cubic TiCuNiGa [F-43m, No. 216] | r2SCAN | volume: 12.8 Å³/atom
tetragonal Zr$_3$Pd$_2$In [P4/mmm, No. 123] | r2SCAN | volume: 19.7 Å³/atom
orthorhombic TeSO$_4$ [Ima2, No. 46] | r2SCAN+D4 | volume: 14.7 Å³/atom
FeCo2B [Pnma] | r2SCAN | volume: 9.5 Å³/atom
rhombohedral Mg$_3$InAlS$_6$ [R3m, No. 160] | rVV10 | volume: 22.5 Å³/atom
triclinic C$_4$H$_{16}$N$_{10}$O$_6$Se [P-1, No. 2] | r2SCAN+rVV10 | volume: 8.8 Å³/atom; vs experiment: volume = 9.23 Å³/atom (120 K, diffraction)
tetragonal Ti$_3$Zn$_2$Ga [P4/mmm, No. 123], under biaxial strain of -1.5% in the (001) plane | PBEsol | volume: 14.7 Å³/atom
tetragonal BaZnGa$_3$ [I-4m2, No. 119] | r2SCAN | volume: 22.0 Å³/atom
orthorhombic TlLa$_2$AgS$_4$ [Cmcm, No. 63] | r2SCAN+rVV10 | volume: 26.6 Å³/atom
hexagonal GdPt$_2$In [P6$_3$/mmc, No. 194] | r2SCAN | volume: 20.5 Å³/atom
tetragonal CdZnSi$_2$P$_4$ [I-4, No. 82] | SCAN+rVV10 | volume: 19.8 Å³/atom
antiperovskite Sc3InN [Pm-3m] | r2SCAN-L | volume: 17.7 Å³/atom; vs experiment: volume = 17.60 Å³/atom (diffraction)
hexagonal Mg$_2$IrGa$_3$ [P6$_3$/mmc, No. 194] | r2SCAN | volume: 16.3 Å³/atom
hexagonal Cs$_2$NaFeF$_6$ [R-3m, No. 166] | r2SCAN+U | volume: 17.2 Å³/atom; vs experiment: volume = 17.39 Å³/atom (diffraction)
hexagonal Ta$_2$Fe$_3$Ga [P6$_3$/mmc, No. 194] | r2SCAN | volume: 13.7 Å³/atom
orthorhombic Cs$_2$TlCoF$_6$ [Immm, No. 71] | r2SCAN+U | volume: 19.2 Å³/atom
cubic Sc$_6$In$_2$CN [Fm-3m, No. 225] | AM05 | volume: 17.9 Å³/atom
tetragonal YTaGe [P4/nmm, No. 129] | HISS | volume: 21.0 Å³/atom
MgV2S2O4 [C2/m] | PBEsol | volume: 15.7 Å³/atom
cubic NaVN$_2$ [Fd-3m, No. 227] | LDA | volume: 16.4 Å³/atom
hexagonal Hf$_3$GeC$_2$ [P6$_3$/mmc, No. 194] | r2SCAN | volume: 14.7 Å³/atom
trigonal Mg$_2$Ni$_2$Ta$_2$O$_9$ [P-3c1, No. 165] | r2SCAN+U | volume: 10.7 Å³/atom
monoclinic MnGe$_2$ [C2/m, No. 12] | r2SCAN | volume: 16.2 Å³/atom
rhombohedral Cu$_8$Se$_3$S$_3$ [R-3m, No. 166] | r2SCAN | volume: 17.4 Å³/atom